Simulation summary

## CsCa(N3)3·H2O [P-1]
r²SCAN results
heat capacity at constant volume (50 K): 73 J/(mol K)
heat capacity at constant volume (100 K): 136 J/(mol K)
heat capacity at constant volume (200 K): 193 J/(mol K)
heat capacity at constant volume (298 K): 225 J/(mol K)
heat capacity at constant volume (600 K): 276 J/(mol K)
heat capacity at constant volume (1000 K): 307 J/(mol K)

## LiIrGa2 [Fm-3m]
r²SCAN results
E_hull: 0.0 meV/atom
cohesive energy: 4.13 eV/atom
DOS at E_F: 0.36 per eV per atom
bare Sommerfeld coefficient: 3.36 mJ/(mol K²)
ρ: 10.27 g/cm3
SOC-corrected formation energy: -0.527 eV/atom
observed: Sommerfeld coefficient = 5.52 mJ/(mol K²) (by heat capacity, on a polycrystal)

## VW2Se4Te2 [P3m1], on the lattice of TaW2Se4Te2
PBEsol+DMFT results
linear specific heat coefficient γ: 25.641 mJ/(mol K²)

## BaGa2O4 [Cmc21]
r²SCAN results
phonon entropy at 50 K: 15.4 J/(mol K)
phonon entropy at 100 K: 49.7 J/(mol K)
phonon entropy at 200 K: 112.7 J/(mol K)
phonon entropy at 298 K: 162.4 J/(mol K)
phonon entropy at 600 K: 268.1 J/(mol K)
phonon entropy at 1000 K: 353.5 J/(mol K)